Compound & Space group & System & Functional & Remark & Result & experimental value \\
\hline
ZrCl$_4$(1 1 0) surface & No. 13 & outermost layer Cl, subsurface Cl & r2SCAN+rVV10 & - & surface relaxation Δz of the outer Cl atoms (relative to the slab center, outward positive) 0.02 Å & - \\
Ba$_2$LaReO$_6$ & No. 225 & - & DFT (r2SCAN) & - & G-modulus 42.4 GPa; Young modulus 115 GPa; negative ratio of transverse to axial strain 0.36; calculated density 7.22 g cm⁻³; B 138 GPa; Ranganathan–Ostoja-Starzewski anisotropy index 1.3 & - \\
TaC(10-11) surface & No. 194 & - & DFT (r2SCAN) & - & γ$_{surf}$ 2.67 J m-2 & TaC (phase not stated): mean surface energy = 1.29 J/m² (1373 K) \\
Fm-3m Co$_2$FeAl(110)/Im-3m Mo(110) interface & - & - & r2SCAN+rVV10 & - & work of separation W$_{sep}$ 5.05 J m-2; d$_{min}$ (film–substrate) 2.51 Å; interfacial contact potential 0.192 eV & - \\
KYZrO4 & Pmmn & - & DFT (r2SCAN) & - & calculated density 3.81 g cm⁻³; energy above the convex hull of competing phases 74 meV atom⁻¹; cohesive energy 6.44 eV per atom & - \\
CaHg2 & P6/mmm & - & DFT (r2SCAN) & - & interband ε$_2$ at 3 eV 4.5; interband ε$_2$ at 5 eV 5.2 & - \\
RuP3 & P-1 & Se on P's site, site 2i at 0.18 0.05 0.94 & hybrid DFT (HSE06) & further charges may be stable & (1+/0) level relative to the valence band maximum 1.91 eV; (1+/0) level's depth below the conduction band minimum 0.02 eV & - \\
Cu2CdSiS4 & Pmn21 & P on Si's site & r2SCAN with HSE06 band edges & further charges may be stable & luminescence band width at 300 K for capture of a hole by the defect with charge -1 0.43 eV & - \\
CdTe$_2$ & No. 9 & - & hybrid DFT (HSE06) & - & theoretical electronic band gap 1.04 eV & CdTe2 (Pa-3): band gap = 1.08 eV (film, indirect gap) \\
Ac$_2$Ni$_2$Br & No. 166 & - & r2SCAN+rVV10 & - & 6d-projected electron count per Ac site in the occupied bands 2.2; Ac 6d-band center vs. E$_F$ (occupied states) -2.49 eV; 5f-projected electron count per Ac site in the occupied bands 0.4; Ac 5f-band center vs. E$_F$ (occupied states) -2.63 eV; 3d-projected electron count per Ni site in the occupied bands 8.8; Ni 3d-band center vs. E$_F$ (occupied states) -1.94 eV & - \\
K$_2$PbSnP$_2$ & No. 156 & - & PET-OMat-S (machine-learned potential) & - & c$_{44}$ 12.25 GPa; isotropic Poisson ratio (VRH) 0.242; longitudinal wave speed c$_L$ in a polycrystal 3.230 km/s; aggregate shear-wave velocity V$_S$ 1.884 km/s; Debye temperature Θ$_D$ from the average sound velocity 197.2 K & - \\
ScTaB$_4$ & No. 71 & - & DFT (r2SCAN) & - & density of states within about 0.2 eV of the Fermi energy 0.118 states/eV per atom; free-carrier plasma energy averaged over all directions 4.503 eV; direction-averaged ρλ 20.09 10⁻¹⁶ Ω m² & - \\
BaY$_2$Pt$_9$ & No. 166 & - & DFT (r2SCAN) & - & electric field gradient (EFG) V$_{zz}$ at barium nuclei 14.1 ×10²¹ V/m²; Ba quadrupolar asymmetry parameter η$_Q$ 0.00; Ba quadrupolar coupling constant C$_Q$ (absolute value) 80.6 MHz; highest-frequency Ba NQR line 40.3 MHz; electric field gradient (EFG) V$_{zz}$ at yttrium nuclei 1.83 ×10²¹ V/m²; Y quadrupolar asymmetry parameter η$_Q$ 0.00 & - \\
Ta$_2$NbIr$_3$ & No. 74 & - & DFT (r2SCAN) & - & bulk modulus K 278 GPa & - \\
Pmc2$_1$ ScAlN$_2$(010) [wurtzite (10-10)] contacted by Pm-3m NdZn(100) & - & - & r2SCAN+rVV10 with HSE06 band edges & this method failed a lab check: a barrier's change between two metals on one substrate; 4f levels left out & φ$_{Bn}$ 1.93 eV; φ$_{Bp}$ 2.28 eV & - \\
BaLa3Ru & Amm2 & - & DFT (r2SCAN) & - & V/N 39.1 A^3/atom & - \\
LaMn6GaGe5 & Amm2 & - & DFT (r2SCAN) & - & electric field gradient (EFG) V$_{zz}$ at lanthanum nuclei 1.71 ×10²¹ V/m²; La quadrupolar asymmetry parameter η$_Q$ 0.89; La quadrupolar coupling constant C$_Q$ (absolute value) 8.50 MHz; highest-frequency La NQR line 1.67 MHz; electric field gradient (EFG) V$_{zz}$ at gallium nuclei -13.2 ×10²¹ V/m²; Ga quadrupolar asymmetry parameter η$_Q$ 0.23 & - \\
Yb$_2$O$_2$S & No. 164 & - & DFT (r2SCAN) & - & E above hull 0.0 meV atom⁻¹; cohesive energy 5.61 eV per atom; calculated density 8.75 g cm⁻³; DFT+SOC formation energy -3.125 eV per atom & density = 8.69 g/cm³ (X-ray) \\
MgCdSi$_2$P$_4$ & No. 82 & - & DFT (LDA) & - & electron effective mass m* 0.43 m₀ & - \\
TiMn$_6$Al$_5$ & No. 71 & - & DFT (r2SCAN) & - & Ti local moment -1.18 μB & - \\
VTe$_2$ & No. 186 & +2.25% isotropic strain within the (0001) plane & vdW-DF2 & - & net spin moment 0.41 μB/atom & - \\
L12 Ni$_3$Pd & - & - & DFT (LDA) & - & net spin moment 0.55 μB/atom & Ni0.75Pd0.25 (alloy, Fm-3m): saturation moment per atom = 0.59 μB \\
AgInW$_2$O$_8$ & No. 13 & at a temperature of 300 K & DFT (r2SCAN) & - & median heat-carrier MFP 9.9 nm; thermal-conductivity-weighted median phonon group velocity 1.8 km/s; median lifetime of heat-carrying phonons 5.5 ps & - \\
MnPt$_3$Cu & No. 63 & - & DFT (r2SCAN) & - & average net Bader charge per Mn atom 1.06 e; average net Bader charge per Pt atom -0.46 e; average net Bader charge per Cu atom 0.31 e & - \\